Simulation summary

When TaHf3B8 in P6/mmm is calculated with PET-OMAD-S (machine-learned potential), the heat of formation is -0.98 eV/atom.

When Sr3SiO5 in P4/ncc is calculated with r2SCAN, the electron band mass is 0.43 m_0.

We ran PBE on RbP2BiSe6 in P21 (remark: doubtful) and found that its mh* (harmonic average over directions) is 1.930 m_0.

We ran HSE06 on PdHgF4 in I4/mcm and found that its computed minimum direct energy gap is 2.24 eV.

When NbTaCl8 in C2 is calculated with an optimally tuned hybrid with spin-orbit coupling, the computed E_gap is 2.60 eV.

We ran r2SCAN+rVV10 on ScBiCl6 in P-6 and found that its net magnetic moment μ is 0.00 μ_B/atom.

We ran r2SCAN+rVV10 on RbOH·2H2O in I4mm and found that its computed minimum direct energy gap is 5.58 eV.

We ran PBE on Gd3KS5 in C2/m and found that its density ρ is 4.39 g/cc, its energy above the lowest-energy combination of other phases is 28 meV atom⁻¹ and its crystal binding energy relative to isolated atoms is 5.01 eV/atom.

We ran PBEsol on AlScNAs in P3m1 and found that its lowest optical phonon frequency at Γ (imaginary shown as negative) is 134.6 cm⁻¹.

When LiEuCdGe in F-43m is calculated with r2SCAN, the rigidity modulus is 5 GPa and the modulus of elasticity is 15 GPa.

We ran r2SCAN on SnMnZr in P4/nmm and found that its net magnetic moment μ is 1.18 μ_B/atom.

When WTlO3 in Pm-3m (wavelength: 633, thickness: 200) is calculated with PBEsol, the CIELAB a* is -12, the CIELAB yellow-blue coordinate b* is -15, the C* value in CIELAB colour space is 20, the solar absorptivity of a planar surface is 50 %, the light transmittance τv of a layer of thickness 200 nm under daylight illumination is 13 % and the hyperbolic bandwidth is 0.00 eV.

We ran HSE06 on Ag3LiO2 in Ibam and found that its net magnetic moment μ is 0.00 μ_B/atom.

We ran HSE06 on GaAsO3 in P-31c and found that its computed E_gap is 4.93 eV.

We ran HSE06 on PdCu2O2 in Cmmm and found that its heat of formation is -0.47 eV/atom.

When Li3H2 in P-3m1 is calculated with r2SCAN+rVV10, the lowest plasma energy Ep over electric-field directions is 2.27 eV, the solar absorptivity of a planar surface is 52 %, the −ε1/ε2 at 633 nm is 0.00 and the reflectance R at λ = 633 nm is 52 %.

When PF3 in Pnma is calculated with r2SCAN+D4, the density ρ is 2.13 g/cc.

When Na3Sn2NbN4 in P63/mmc is calculated with r2SCAN, the heat of formation is -0.46 eV/atom.

When ZnHg2RhTm4 in I4/mmm is calculated with r2SCAN (remark: 4f moments left out), the net magnetic moment μ is 0.00 μ_B/atom.

We ran r2SCAN on ZnCuYSb2 in P3m1 and found that its net magnetic moment μ is 0.00 μ_B/atom.

When SrRh3B2 in P6/mmm is calculated with r2SCAN, the mean atomic volume is 13.5 Å3/atom.

We ran r2SCAN on CeCsS2 in R-3m and found that its incompressibility is 39 GPa.

We ran PBEsol on MoO2 in Imm2 and found that its density ρ is 4.99 g/cc and its density of states at the Fermi level is 0.31 per eV per atom. In the lab, MoO2 (P21/c) shows a density of 6470 kg/m³ (298 K).

We ran HSE06 on Sc2CdSe4 in Fd-3m and found that its computed E_gap is 1.36 eV.

When LuBO3 in Pnma is calculated with PBE, the mean atomic volume is 11.8 Å3/atom. In the lab, LuBO3 (R-3c) shows a volume of 11.31 Å³/atom (diffraction).

When NbTaC2 in P-4m2 is calculated with PBEsol, the incompressibility is 228 GPa.

When GeMo2Si3N8 in P3m1 is calculated with DD-r2SCANH with spin-orbit coupling, the DD-r²SCANH Eg(min. direct) − Eg(fundamental) is 0.32 eV.

When SnBiAu2 in P-6m2 is calculated with AM05, the density of electronic states g(E) within roughly 0.2 eV on either side of the Fermi level is 0.449 states/eV per atom.

When Li2K2TeS in Imma is calculated with PBEsol, the Hill-averaged shear modulus GH is 13.73 GPa, the E_VRH is 34.09 GPa, the largest normal-mode wavenumber at the simulation cell's Brillouin-zone center is 376.7 cm⁻¹, the ΔE_mix vs. P4/nmm KLiTe and P4/nmm KLiS is 28.65 meV atom⁻¹, the ν_VRH is 0.242 and the longitudinal wave velocity of the polycrystalline aggregate is 3.832 km s⁻¹.

We ran PBE+U on FeMnBa2O6 in R-3m and found that its density ρ is 5.98 g/cc.

When TaRhAl2 in P4/mmm is calculated with PET-OMat-S (machine-learned potential), the mean atomic volume is 15.4 Å3/atom.

We ran r2SCAN on ScMnCoNi3 in R3m and found that its density ρ is 7.21 g/cc, its energy above the lowest-energy combination of other phases is 11 meV atom⁻¹, its crystal binding energy relative to isolated atoms is 4.66 eV/atom and its density of states at the Fermi level is 0.45 per eV per atom.